Simulation summary

MoO3 (P63/m, #176), Ta_Mo, in equilibrium with the host's decomposition products
functional: r2SCAN with HSE06 band edges
formation energy (charge +3, Fermi level at VBM): -0.47 eV
formation energy (charge 0, Fermi level at VBM): 2.24 eV
formation energy (charge -1, Fermi level at VBM): 4.20 eV

Ga3VMg2 (Cmcm, #63)
functional: DFT (r2SCAN)
electron occupation of the 3d subshell per vanadium atom: 4.1
V 3d-band center vs. E_F (occupied states): -1.26 eV
electron occupation of the 4s subshell per gallium atom: 1.2
Ga 4s-band center vs. E_F (occupied states): -6.39 eV
electron occupation of the 4p subshell per gallium atom: 2.7
Ga 4p-band center vs. E_F (occupied states): -3.37 eV

coesite (SiO2) (C2/c, #15), -1.6% isotropic strain within the (010) plane
functional: evGW@r2SCAN
calculated minimum direct energy gap: 10.00 eV
experiment: unstrained SiO2 (P42/mnm): optical gap = 8.75 eV (single crystal, 290 K, optical absorption threshold)

Ti/4H-SiC (0001)
functional: DFT (r2SCAN)
specific interface energy γ_i: -2.19 J/m²

Ga2BiBO6 (C2/c, #15), positive charge carriers (holes)
functional: r2SCAN with spin–orbit coupling
Seebeck coefficient at 900 K and a carrier concentration of 1e+18 cm⁻³: 771 μV K⁻¹
Seebeck coefficient at 900 K and a carrier concentration of 1e+19 cm⁻³: 573 μV K⁻¹
Seebeck coefficient at 900 K and a carrier concentration of 1e+20 cm⁻³: 375 μV K⁻¹
Seebeck coefficient at 900 K and a carrier concentration of 1e+21 cm⁻³: 178 μV K⁻¹

GaInPt (P-62m, #189)
functional: DFT (r2SCAN)
reflectivity at 450 nm: 52 %
reflectivity at 550 nm: 72 %
reflectivity at 633 nm: 75 %
reflectivity at 650 nm: 75 %

Bi2FrS4 (P-1, #2)
functional: r2SCAN+rVV10
distance to the convex hull: 31 meV atom⁻¹
crystallographic density D_x: 6.15 g/cm3
formation energy with SOC: -0.594 eV per atom

Na4AgAt5 (R-3m)
functional: r2SCAN+rVV10 shifted to the HSE06 gap
refractive index at 589 nm (E ⊥ c): 2.22
refractive index n in the crystallographic c direction at λ = 589 nm: 2.20

Sr2Ir3CuSb4 (P-4m2)
functional: DFT (r2SCAN)
real part of the dielectric function at 633 nm: -4.1
ε_2 at 633 nm: 9.3

CoPdO2 delafossite, +1% [0001] uniaxial strain
functional: DFT-PBEsol
electrical resistivity at 300 K: 5 micro-ohm cm
experiment: unstrained CoPdO2 (R-3m): resistivity = 1070 μΩ cm (single crystal, along c, 300 K)

Ru2Ca2Ge2C (C2/m, #12)
functional: DFT (r2SCAN)
K_0: 88 GPa

MgTeO4 (Pbcn, #60)
functional: DFT (r2SCAN)
E_g (r2SCAN, no SOC): 2.75 eV

InHgAgS3 (C2221, #20)
functional: r2SCAN+rVV10
crystallographic density D_x: 5.85 g/cm3
E_hull (compound itself excluded from the hull): 16 meV atom⁻¹
cohesive energy E_c: 3.07 eV per atom

TaIrSn (F-43m)
functional: DFT (r2SCAN)
formation energy per atom: -0.6 eV per atom

Hf–Ba–O–N glass (23.9 at.% Hf, 18.8 at.% Ba, 38.4 at.% O and 18.9 at.% N)
functional: r2SCAN+rVV10
remark: a learned potential made the glass
dens.: 7.323 g/cm3
E-modulus: 74.425 GPa
avg. CN of cations: 5.759
mean nearest-neighbour bond distance: 2.429 angstrom
formation energy per atom (E_form): -2.788 eV per atom

P63/mmc Zr2N2S(0001) on R-3 CrCl3(0001)
functional: r2SCAN+rVV10 with HSE06 band edges
valence-band offset (Zr2N2S minus CrCl3): 2.84 eV
conduction-band offset (Zr2N2S minus CrCl3): 0.36 eV

AuPdBa2 (P4/mmm, #123)
functional: DFT (r2SCAN)
absolute value of eQV_zz/h at the palladium nucleus: 8.81 MHz
highest Pd NQR frequency: 2.64 MHz

GaPtTh (P-62m, #189)
functional: PBEsol with spin–orbit coupling
a-axis resistivity at 300 K: 50 micro-ohm cm
ρ (I ∥ c) at 300 K: 28 micro-ohm cm

Ba2UO10P2(2 0 -1) (C2/m, #12), outermost layer Ba, subsurface O
functional: DFT (r2SCAN)
outward relaxation of surface Ba atoms relative to the slab center: -0.37 angstrom

TcV3B4 (Pmm2, #25)
functional: DFT (r2SCAN)
crystallographic density D_x: 6.67 g/cm3
E_hull (compound itself excluded from the hull): -3 meV atom⁻¹
cohesive energy E_c: 6.43 eV per atom
density of states at the Fermi level: 0.44 per eV per atom

CdHoCsTe3 (Cmcm, #63), v_Cs
functional: r2SCAN+rVV10 with HSE06 band edges
remark: 4f levels left out
trap level E_t − E_v (0/-1): 0.05 eV
trap depth E_c − E_t (0/-1): 2.15 eV

GaLa3 (I4/mmm, #139)
functional: PET-OMAD-S (machine-learned potential)
lowest optical-branch frequency at the BZ center (negative for an imaginary mode): 38.87 cm⁻¹

Nb4W3 (Cm)
functional: DFT (r2SCAN)
bare Drude plasma energy: 6.74 eV
minimum Drude plasma frequency over polarization directions: 6.05 eV
lowest volume plasmon energy E_p: 14.35 eV
localized surface plasmon resonance quality factor −ε_1/ε_2 at 633 nm: 0.13
solar absorptance α_s (opaque): 33 %
T_vis of a 10 nm film: 19 %

Au2MgCa (P4/mmm, #123), applied [100]–[001] shear of +3.6%
functional: hybrid DFT (HSE06)
lowest optical-branch frequency at the BZ center (negative for an imaginary mode): 57.83 cm⁻¹

SnMgCuAgTe4 (I-4, #82), -2% [001] uniaxial strain
functional: DFT (r2SCAN)
⟨ε_⊥⟩: 0.788 %

PbB5O7F3 (Cmc21, #36)
functional: DFT (r2SCAN)
44 component of the elastic stiffness tensor in Voigt notation: 9.7 GPa
55 component of the elastic stiffness tensor in Voigt notation: 89.4 GPa
66 component of the elastic stiffness tensor in Voigt notation: 8.4 GPa

CsAlN4H8 (P4/n, #85), electrons as charge carriers
functional: HSE06 with spin–orbit coupling
Seebeck coefficient at 600 K and a carrier concentration of 1e+18 cm⁻³: -468 μV K⁻¹
Seebeck coefficient at 600 K and a carrier concentration of 1e+19 cm⁻³: -274 μV K⁻¹
Seebeck coefficient at 600 K and a carrier concentration of 1e+20 cm⁻³: -107 μV K⁻¹

Hg3Rb2Se4 (Ibam, #72)
functional: r2SCAN and r2SCAN+rVV10
static k value: 26

Sr(111) on MgO(001) (rock salt structure)
functional: r2SCAN+rVV10 with HSE06 band edges
n-type SBH: 2.46 eV

Sr2Ge2Bi (P4/mbm, #127)
functional: r2SCAN+rVV10
electron occupation of the 6p subshell per bismuth atom: 3.6
Bi 6p-band center vs. E_F (occupied states): -2.52 eV

ordered Hf1.5Zr0.5Co (Pmc21, #26)
functional: DFT (r2SCAN)
EFG V_zz (Zr): -2.43 ×10²¹ V/m²
Zr-site field-gradient asymmetry parameter: 0.45
absolute value of eQV_zz/h at the zirconium nucleus: 10.4 MHz
highest Zr NQR frequency: 2.99 MHz

Mg(HSeO3)2 (P21/c)
functional: DFT (r2SCAN)
mean on-site interatomic force constant (IFC) for Mg: 159 N/m
mean on-site interatomic force constant (IFC) for H: 201 N/m
mean on-site interatomic force constant (IFC) for Se: 564 N/m
mean on-site interatomic force constant (IFC) for O: 290 N/m